Simulation summary

formula; symmetry; case; functional; remark; result; experimental value
rock-salt SrS; -; -; rev-vdW-DF2; -; effective mass of electrons 0.41 m₀; -
tetragonal In5P2As2Sb(100) surface; I-4m2; 8.6 Å thick layer; PBE; -; conduction band minimum below the vacuum level 3.7 eV; -
tetragonal YCo2B2; I4/mmm; -; PBEsol; -; "DOS within ~0.2 eV of E_F 0.327 states/eV per atom; Voigt–Reuss–Hill shear modulus 115.6 GPa; Hill-averaged Young's modulus 277.0 GPa; elastic stiffness coefficient c11 347.3 GPa; elastic stiffness coefficient c12 112.3 GPa; elastic stiffness coefficient c13 79.04 GPa"; -
monoclinic TlHg5Br11; C2/m; -; r2SCAN+rVV10; -; ΔE_f -0.6 eV/atom; -
orthorhombic K4HfTe4; Pnma; -; r2SCAN+rVV10; -; calculated Kane energy parameter of the lowest vertical band-to-band transition 0.22 eV; -
hexagonal ZnSe; P63/mmc; -; LDA; -; atomic volume 18 Å^3/atom; ZnSe (F-43m): volume 22.55 Å³/atom (diffraction)
GaAs, doped with 10^19.7 cm⁻³ Zn, grown at 1000 °C with anion share 0.6; -; -; HSE (33% exact exchange) defect energies in mass action; -; "log₁₀ of the free-hole density n_h in cm⁻³ 19.70; supersaturation (μ − μ_sat) -0.326 eV"; -
tetragonal CuIn2SbS2; I-4m2; -; PET-MAD-S 1.6 (machine-learned potential); -; lowest q = 0 optical phonon frequency ν_opt (minus sign if imaginary) 34.56 cm^-1; -
tetragonal ordered Sn0.5Ge0.5O2; I-4m2; biaxial ε_∥ = -4.5%, (100) plane; PBEsol; -; "c-axis length 9.268 angstrom; volumetric mass density 6.175 g/cm3; average nearest-neighbor distance ⟨d_NN⟩ 1.883 angstrom; min. Ge–1NN distance 1.820 angstrom; longest center-to-vertex distance in the Ge coordination polyhedron 2.012 angstrom; out-of-plane strain normal to (100) 3.196 %"; -
cubic AgSn2; Fm-3m; using the PtSn2 cell parameters; PBEsol; -; "average nearest-neighbor distance ⟨d_NN⟩ 2.796 angstrom; average Ag-site bond length (8 nearest neighbors) 2.796 angstrom"; -
PbSn3O4; Amm2; sheet, 2 layers; PET-OMat-S+D3(BJ) (machine-learned potential); -; energy of cleavage 0.6 J m⁻²; -
CuAuCl4; C2/c; -; HSE06; -; calculated minimum direct band gap 1.11 eV; -
6R-PbI2; R-3m; -; r2SCAN+rVV10; -; exfoliation energy 11.0 meV Å⁻²; -
LiMgH2(BH4); P-1; -; r²SCAN; -; magnetic moment 0.0 Bohr magnetons per atom; -
CrB-type ScSi; -; spin-restricted; PBE; -; "modulus of rigidity 70 GPa; Young's modulus 172 GPa"; -
α-PbSnF4; P4/nmm; -; r2SCAN+rVV10; -; magnetic moment 0.0 Bohr magnetons per atom; -
KAuF4; Pm-3m; -; r²SCAN; -; magnetic moment 0.0 Bohr magnetons per atom; -
L10 AuCu; P4/mmm; -; PET-OMat-S (machine-learned potential); without LO-TO splitting; highest phonon wavenumber at q = 0 (without LO–TO splitting) 188 cm^-1; -
cubic Ba2PbMnO6; Fm-3m; -; PBE; -; "largest atom-resolved magnetic moment 2.44 Bohr magnetons; μ_0M_s 0.25 T; Fermi-level spin polarization magnitude 100 %; energetic preference for ferromagnetism over the lowest-lying alternative ordering 12 meV per magnetic atom"; -
monoclinic ordered Hf0.5Zr0.5S2; C2/m; two-dimensional structure, 2-layer slab; LDA; -; energy of cleavage 0.3 J m⁻²; -
cubic ordered Mg0.5Zn0.5Ga3; Fm-3m; -; isotropic Eliashberg theory in PBEsol; -; superconducting T_c within the isotropic approximation to Eliashberg theory 4.6 K; -
tetragonal NbAlC; P4/nmm; -; r2SCAN+SOC; -; atomic volume 13 Å^3/atom; -
TlLaO2; R-3m; -; r²SCAN; -; magnetic moment 0.0 Bohr magnetons per atom; -
Ba2Mn3As4; Amm2; transition: Néel; r2SCAN fit to orders; -; "MFA antiferromagnetic transition temperature T_N by energy-mapping analysis 1336 K; Curie-Weiss temperature from energy mapping -2276 K; spin-wave speed c from a spin model fitted to the energies of magnetic orderings 44.3 km s⁻¹"; -